Calculated properties

BLYP predicts that alpha-MnS [Fm-3m] has a ΔHf of -0.6 eV atom⁻¹. In experiments on it, the formation enthalpy is -213.8 kJ/mol, or -1.108 eV/atom (alabandite, 298.15 K).
r2SCANh gives Tl3AsSe3 [R3m, No. 160] a C33 of 24.2 GPa, a C44 of 6.3 GPa and a C66 of 5.8 GPa. When Tl3AsSe3 (R3m) is measured, the C33 is 37.2 GPa (acoustic velocity) and the C44 is 8.15 GPa (acoustic velocity).
LDA predicts that Na2AuGaF6 [C2/m] has an electron effective mass m* of 0.80 m_e.
r2SCAN+U gives the (10-14) facet of MgFe2PtO6 (magnesium iron platinum oxide) [R3, No. 146] (remark: may be polar) a surface energy σ of 1.6 J/m2.
LDA gives In7P5As2 [I-4m2, No. 119] a theoretical energy gap between occupied and unoccupied states of 0.030 eV.
r²SCAN predicts that Y3TaRu4 [P4/mmm] has an absorptive part of the interband relative permittivity at 3 eV of 15 and an absorptive part of the interband relative permittivity at 5 eV of 12.
r²SCAN gives NaNbF5 [C2/c] a hole eff. mass (c direction) of 6.0 m_e.
LDA predicts that NiWF6 (nickel tungsten fluoride) [R-3, No. 148] has a net magnetization of 0.0 μB per atom.
r²SCAN predicts that BaTiTeO6 [P312, No. 149] has an average volume of barium atoms by Bader partitioning of 25.8 Å3, an average volume of titanium atoms by Bader partitioning of 6.9 Å3, an average volume of tellurium atoms by Bader partitioning of 8.6 Å3 and an average volume of oxygen atoms by Bader partitioning of 15.8 Å3.
r²SCAN predicts that Mg2Pd4InSb (magnesium palladium indium antimonide) [R-3m, No. 166] has an abs. cross section per particle volume (small sphere in water, 400–700 nm) of 27 μm²/μm³ and an abs. cross section per particle volume (small sphere in water, 700–1350 nm) of 4.4 μm²/μm³.
GGA-PBEsol predicts that MgIn2SeSTe2 [P1, No. 1] has a minimum optical phonon frequency ω_min at the Γ point (imaginary modes negative) of 52.06 cm^-1.
r²SCAN gives intermetallic Ca2Au3Zn [Cm, No. 8] a lightness (L*) of 77, a colour parameter a* of 1, a b* coordinate in CIELAB colour space of -9 and a chroma C* of 9.